crystal; symmetry; theory; result; expt.
tetragonal YOF; P4/nmm; r2SCAN meta-GGA; "mean linear thermal expansion (100 K) 6.7 ppm/K; mean linear thermal expansion (200 K) 11.3 ppm/K; mean linear thermal expansion (300 K) 13.0 ppm/K; mean linear thermal expansion (400 K) 13.8 ppm/K; mean linear thermal expansion (500 K) 14.2 ppm/K; mean linear thermal expansion (700 K) 14.5 ppm/K"; -
O4 Sr1 Y2; #62; r2SCAN meta-GGA; "mean linear thermal expansion (100 K) 5.4 ppm/K; mean linear thermal expansion (200 K) 8.9 ppm/K; mean linear thermal expansion (300 K) 10.3 ppm/K; mean linear thermal expansion (400 K) 10.9 ppm/K; mean linear thermal expansion (500 K) 11.3 ppm/K; mean linear thermal expansion (700 K) 11.6 ppm/K"; linear thermal expansion coefficient 10.7 10⁻⁶/K (polycrystal, 99% dense, 300 to 1773 K, dilatometry)
TiGeSi; C2/c; r2SCAN meta-GGA; "mean linear thermal expansion (100 K) 5.7 ppm/K; mean linear thermal expansion (200 K) 9.9 ppm/K; mean linear thermal expansion (300 K) 11.2 ppm/K; mean linear thermal expansion (400 K) 11.7 ppm/K; mean linear thermal expansion (500 K) 12.0 ppm/K; mean linear thermal expansion (700 K) 12.2 ppm/K"; -
D022 TaAl₃; -; r2SCAN meta-GGA; "mean linear thermal expansion (100 K) 3.9 ppm/K; mean linear thermal expansion (200 K) 7.3 ppm/K; mean linear thermal expansion (300 K) 8.5 ppm/K; mean linear thermal expansion (400 K) 9.0 ppm/K; mean linear thermal expansion (500 K) 9.3 ppm/K; mean linear thermal expansion (700 K) 9.5 ppm/K"; linear thermal expansion coefficient 11.7 10⁻⁶/K
anti-CdCl2-type Y₂C; -; r²SCAN+rVV10; "mean linear thermal expansion (100 K) 3.8 ppm/K; mean linear thermal expansion (200 K) 6.1 ppm/K; mean linear thermal expansion (300 K) 7.0 ppm/K; mean linear thermal expansion (400 K) 7.4 ppm/K; mean linear thermal expansion (500 K) 7.6 ppm/K; mean linear thermal expansion (700 K) 7.8 ppm/K"; -
RhO2; P42/mnm; r2SCAN meta-GGA; "mean linear thermal expansion (100 K) 0.8 ppm/K; mean linear thermal expansion (200 K) 2.5 ppm/K; mean linear thermal expansion (300 K) 3.9 ppm/K; mean linear thermal expansion (400 K) 4.7 ppm/K; mean linear thermal expansion (500 K) 5.2 ppm/K; mean linear thermal expansion (700 K) 5.5 ppm/K"; -
Ni2SiO4; Fd-3m; r²SCAN+U; "mean linear thermal expansion (100 K) 1.6 ppm/K; mean linear thermal expansion (200 K) 4.3 ppm/K; mean linear thermal expansion (300 K) 5.8 ppm/K; mean linear thermal expansion (400 K) 6.7 ppm/K; mean linear thermal expansion (500 K) 7.2 ppm/K; mean linear thermal expansion (700 K) 7.7 ppm/K"; linear thermal expansion coefficient 9.7 10⁻⁶/K (single crystal, 296 to 973 K, single-crystal X-ray diffraction)
ordered Hf₀.₇₅Zr₀.₂₅O₂; #1; r2SCAN meta-GGA; mean linear thermal expansion (1300 K) 8.5 ppm/K; -
gamma-GaSe; #160; r²SCAN+rVV10; "mean linear thermal expansion (1000 K) 10.3 ppm/K; mean linear thermal expansion (1300 K) 10.3 ppm/K"; -
Ag2 Ca1 Ge2; #139; r2SCAN meta-GGA; "mean linear thermal expansion (100 K) 14.4 ppm/K; mean linear thermal expansion (200 K) 17.7 ppm/K; mean linear thermal expansion (300 K) 18.5 ppm/K; mean linear thermal expansion (400 K) 18.8 ppm/K; mean linear thermal expansion (500 K) 19.0 ppm/K; mean linear thermal expansion (700 K) 19.2 ppm/K"; -
Ge3 Mg2 O8; #12; r2SCAN meta-GGA; mean linear thermal expansion (1000 K) 8.8 ppm/K; -
Bi1 Ni2 Y5; #140; r2SCAN meta-GGA; mean linear thermal expansion (1000 K) 17.3 ppm/K; -
Co3Pt5; P4/mmm; r2SCAN meta-GGA; "mean linear thermal expansion (1000 K) 11.5 ppm/K; mean linear thermal expansion (1300 K) 11.6 ppm/K"; -